DFT results

Formula	Space group	Functional	Result	observed
PuRhBi	Pnma	r²SCAN	Pu 6d projected DOS at the Fermi level (states/eV per Pu atom) 0.27; Pu 5f projected DOS at the Fermi level (states/eV per Pu atom) 0.86; Rh 4d projected DOS at the Fermi level (states/eV per Rh atom) 0.41; Bi 6s projected DOS at the Fermi level (states/eV per Bi atom) 0.027; Bi 6p projected DOS at the Fermi level (states/eV per Bi atom) 0.30	-
aragonite CaCO3	Pnma	r²SCAN	shear elastic modulus 38.7 GPa; E 99.4 GPa; Poisson ratio (ν) 0.29; density 2.97 g/cm³; hydrostatic bulk modulus 75.2 GPa; universal anisotropy 0.60	shear modulus 38.8 GPa (aragonite, isotropic polycrystalline average), Young's modulus 92.6 GPa (aragonite), density 2.95 g/cm³ (aragonite, specific gravity), bulk modulus 66.5 GPa (high-pressure X-ray diffraction); CaCO3 (calcite, R-3c): Poisson's ratio 0.317 (298 K, Hill average of single-crystal stiffnesses, ultrasonic pulse)